1. CrRh3, (100) film, roughly 8 Å in thickness, outermost Cr sites occupied by Pt: DFT-HSE06 computed energy band gap 0.00 eV
2. trigonal Ge2Ga2S5 (P-3m1), under biaxial strain of -1.2% in the (0001) plane: N12-SX computed energy band gap 0.00 eV
3. orthorhombic aluminum oxide bromide (Pmmn): MS1 computed energy band gap 5.17 eV
4. orthorhombic KAs(001) surface (P212121), film 17.3 angstroms in thickness: DFT-HSE06 computed energy band gap 1.32 eV
5. orthorhombic In2AlN3 (Cmc21): DD-r2SCANH with spin-orbit coupling computed energy band gap 2.39 eV
6. orthorhombic ordered Sn0.125Si0.875 (Pmm2), under an applied pressure of 1.5 GPa: DFT-HSE06 computed energy band gap 0.81 eV
7. trigonal KHgRuCl6 (P312): DFT-HSE06 computed energy band gap 1.86 eV
8. Ag2NiAlF7 weberite: r2SCAN+U computed energy band gap 2.36 eV
9. Cu0.75Ag0.25CrSe2 (R3m), random alloy: DFT-HSE06 computed energy band gap 0.98 eV
10. tetragonal BaCaMnO4 (I4mm): r2SCANh computed energy band gap 1.81 eV
11. orthorhombic RbAuTe (Pmma): G0W0 with spin-orbit coupling computed energy band gap 1.87 eV
12. Sc2IrO5 (C2/c): DFT-HSE06 computed energy band gap 1.57 eV
13. Ge3SiO8 (P3221): GW (G0W0@r2SCAN) computed energy band gap 7.32 eV
14. monoclinic Rb2ThPuTe4 (P2/m): DFT-HSE06 computed energy band gap 0.00 eV
15. orthorhombic NaCoF3 (Pnma): r2SCAN+U computed energy band gap 3.82 eV
16. Ge2MoS7 (C2): r2SCAN+rVV10 computed energy band gap 1.39 eV
17. orthorhombic ordered PbSe0.5Te0.5 (Pmm2), uniaxially strained by +0.8% along [010]: DFT-PBEsol (remark: doubtful: the gap is so narrow that the bands may be crossed or inverted) computed energy band gap 0.13 eV; vs expt.: unstrained PbSe0.5Te0.5 (alloy, Fm-3m): band gap = 0.3 eV (300 K, optical gap)
18. insoluble anhydrite (anhydrous calcium sulfate), uniaxially strained by -1.6% along [100]: LC-ωPBE computed energy band gap 13.94 eV
19. tetragonal ScZr2NbO8 (I-4): DFT-PBEsol computed energy band gap 3.21 eV
20. hexagonal NaCuF2 (P63/mmc): TASK computed energy band gap 1.06 eV
21. monoclinic BGSe (Pc), r2SCAN+rVV10 optimized structure: r2SCANh computed energy band gap 2.70 eV; vs expt.: band gap = 2.64 eV
22. layered Li2MnO3 (C2/m): DFT-HSE06 computed energy band gap 4.13 eV; vs expt.: optical gap = 2.03 eV (roughly, at an unstated temperature, from the optical absorption edge)
23. triclinic CuZn11Mo12O48 (P1): DFT-HSE06 computed energy band gap 4.05 eV
24. cubic MgMnNi2 (Fm-3m): DFT-r2SCAN computed energy band gap 0.00 eV